Simulation summary

Zr2WO7 [P-1] by GGA-PBE → volume 12.9 Å³/atom
Mn₃HgB [Pm3̄m] by r²SCAN → volume 14.0 Å³/atom
CaBe2P2 [P-3m1] by HSE → volume 15.9 Å³/atom
KCuO [Cmcm] by HSE → volume 22.0 Å³/atom [experiment: KCuO (I-4m2): volume 19.82 Å³/atom (diffraction)]
AgInTe2 [I-42d] by GGA-PBEsol → volume 33.0 Å³/atom [experiment: volume 33.02 Å³/atom (diffraction)]
BaLu₂Se₄ [Cmcm] by r²SCAN → volume 27.9 Å³/atom [experiment: BaLu2Se4 (Pnma): volume 27.54 Å³/atom (293 K, diffraction)]
NaCaI₃ [Pnma] by r²SCAN+rVV10 → volume 36.9 Å³/atom
Li₂ZnSiS₄ [Pmn2₁] by r²SCAN → volume 19.3 Å³/atom
half-Heusler ScPdSb by GGA-PBEsol → volume 20.8 Å³/atom
zinc(II) selenide, +2% biaxial strain parallel to (001) by r²SCAN → volume 23.1 Å³/atom [experiment: unstrained ZnSe (F-43m): volume 22.55 Å³/atom (diffraction)]
CrAs₂O₇ [P1] by r²SCAN+U → volume 11.9 Å³/atom
Pb4TeSe3 [Pm-3m] by GFN1-xTB (tight binding) → volume 27.2 Å³/atom
TlTaWO6 [Imma] by r²SCAN → volume 15.4 Å³/atom
Li₂Fe₃Ni₉AlP₆ [P6̄] by r²SCAN → volume 11.8 Å³/atom
silver tetraiodomercurate(II) [P4̄2m] by DFT-LDA → volume 32.8 Å³/atom [experiment: volume 36.41 Å³/atom (diffraction)]
rutile zinc difluoride [P4₂/mnm], +1% biaxial strain parallel to (001) by PBEsol+D3 → volume 11.6 Å³/atom [experiment: unstrained ZnF2 (P42/mnm): volume 11.55 Å³/atom (diffraction)]